Simulation summary

[r2SCAN with HSE06 band edges] GaAs (100) with a NbO overlayer (remark: this method failed its lab check): Schottky barrier to the conduction band = 0.75 eV, Schottky barrier to the valence band = 0.48 eV
[r2SCAN+rVV10] Fm-3m CoSi2(111) on Fm-3m HfC(100): ideal work of separation (W_sep) = 2.63 J/m², closest atomic contact across the interface = 1.91 Å, contact potential difference Φ(CoSi2) − Φ(HfC) = 1.01 eV
[r2SCAN] monoclinic Na5CeO5 in C2/m: on-site magnetic moment m_Ce = 0.07 Bohr magnetons
[MACE-MPA-0 (machine-learned potential)] trigonal Bi6Cu2SiGeSe14 in P3: compression modulus = 22 GPa
[derived from AMSET without the carriers' screening of phonons (r2SCAN's bands fitted to HSE06's, with spin-orbit coupling), and from the phonons' Boltzmann equation (r2SCAN)] monoclinic La3Cu3BiSb3 in C2: maximum p-type thermoelectric figure of merit at 900 K (κ_L scaled from 300 K) = 1.75
[r2SCAN] Na4Ce3InS8 in R-3m: total magnetic moment per atom = 0.06 μB per atom
[HSE06+D3(BJ)] rhombohedral PtSe2 (platinum diselenide) in R-3m, external pressure of 2 GPa: volume = 20.4 A^3/atom [lab value: PtSe2 (P-3m1) at ambient pressure: volume 20.18 Å³/atom (diffraction)]
[HSE06 with spin–orbit coupling] monoclinic Ba2LaSbO6 in C2/m, conduction electrons: thermoelectric power at 600 K and a carrier density of 1e+18 cm⁻³ = -570 uV/K, thermoelectric power at 600 K and a carrier density of 1e+19 cm⁻³ = -375 uV/K, thermoelectric power at 600 K and a carrier density of 1e+20 cm⁻³ = -198 uV/K, thermoelectric power at 600 K and a carrier density of 1e+21 cm⁻³ = -78 uV/K
[r2SCAN] Na3Li3Sc2F12 in Ia-3d, at 300 K: phonon frequency at which cumulative κ_lat reaches 50% of the total = 43 1/cm, phonon frequency at which cumulative κ_lat reaches 90% of the total = 418 1/cm
[HSE06] (Al0.979Dy0.021)2O3 in R-3c, statistically disordered mixed crystal (remark: 4f levels left out): calculated bandgap energy = 7.86 eV
[r2SCAN] VAl8 in I4/mmm: optical dielectric constant (real part, 633 nm) = -21, ε″(633 nm) = 43
[r2SCAN with spin–orbit coupling] monoclinic Se2S in C2, p-type conduction: thermoelectric power at 600 K and a carrier density of 1e+18 cm⁻³ = 686 uV/K, thermoelectric power at 600 K and a carrier density of 1e+19 cm⁻³ = 488 uV/K, thermoelectric power at 600 K and a carrier density of 1e+20 cm⁻³ = 292 uV/K, thermoelectric power at 600 K and a carrier density of 1e+21 cm⁻³ = 109 uV/K
[r2SCAN with spin–orbit coupling] tetragonal Ba2MgF6 in I4/mmm, conduction electrons: (S²σ/τ)_max at T = 600 K subject to abs(S) ≥ 100 μV/K = 10 ×10¹⁰ W/(m K² s), (S²σ/τ)_max at T = 900 K subject to abs(S) ≥ 100 μV/K = 21 ×10¹⁰ W/(m K² s)
[r2SCAN+U with the gap of HSE06, with independent particles] Cu2WO5 in C2/m: Im(ñ) of the film at 365 nm = 0.04, n (film, λ = 365 nm) = 2.26
[r2SCAN] monoclinic Ba2AgSn2 in C2/m: nearest-neighbour Sn–Sn distance = 2.83 Å, nearest-neighbour bond length d(Ag–Sn) = 2.88 Å, nearest-neighbour bond length d(Ba–Sn) = 3.55 Å
[r2SCAN] MgZn7O8 in P3m1: single-crystal elastic constant C11 = 208 GPa, single-crystal elastic constant C12 = 125 GPa, single-crystal elastic constant C13 = 110 GPa, single-crystal elastic constant C33 = 213 GPa, single-crystal elastic constant C44 = 39.8 GPa, single-crystal elastic constant C14 = -0.2 GPa
[r2SCAN+rVV10] monoclinic TlCr2Se4 in P2/m: plasma energy = 1.94 eV, v_F,rms = 3.39 ×10⁵ m/s, electrical resistivity times electron MFP = 45.8 ×10⁻¹⁶ Ω m², minimum plasma energy ħω_p = 1.28 eV, Drude plasma energy (maximum over directions) = 2.46 eV, product of resistivity and electron mean free path along the most favourable axis = 28.5 ×10⁻¹⁶ Ω m²
[r2SCAN] cubic Y2O3 in Ia-3, Ge on Y's site next to interstitial H: binding energy of the complex (positive means attraction) for Ge_Y• + H_i• -> (Ge_Y-H_i)•• = 0.29 eV, binding energy of the complex (positive means attraction) for Ge_Y• + H_i′ -> (Ge_Y-H_i)× = 0.64 eV, binding energy of the complex (positive means attraction) for Ge_Y′ + H_i′ -> (Ge_Y-H_i)′′ = -0.10 eV
[r2SCAN+rVV10] Pm-3n V3Si(110) on Cmc21 BaMgF4(010) (remark: this method failed a lab check: work of separation): ideal work of separation (W_sep) = 0.777 J/m²
[r2SCAN] SrTi(AsO4)2 in P-3: average Bader volume per Sr atom = 17.7 Å^3, average Bader volume per Ti atom = 6.7 Å^3, average Bader volume per As atom = 7.7 Å^3, average Bader volume per O atom = 15.3 Å^3
[r2SCAN+rVV10] monoclinic CsPbNbS4 in P2_1/m: splitting of the top two valence bands = 0.00 eV
[r2SCAN] tetragonal Pd9Ga2Sn in P4/mmm: volume = 15.1 A^3/atom
[HSE06] orthorhombic Ba2GaTe in Cmcm: calculated smallest valence-to-conduction band separation at the same k-point = 0.35 eV
[r2SCAN] Zr2CoAl8 in P4/mmm (remark: metallic, and in good metals electrons carry most of the heat): electronic thermal conductivity LσT at 300 K (Wiedemann–Franz) = 50 W/m·K, K/μ = 1.42, longitudinal acoustic velocity = 7.33 km s⁻¹, v_t = 4.42 km s⁻¹, mean sound velocity v_m = 4.89 km s⁻¹, Debye temperature = 573 K, minimal lattice thermal conductivity (k_min) = 1.4 W/m·K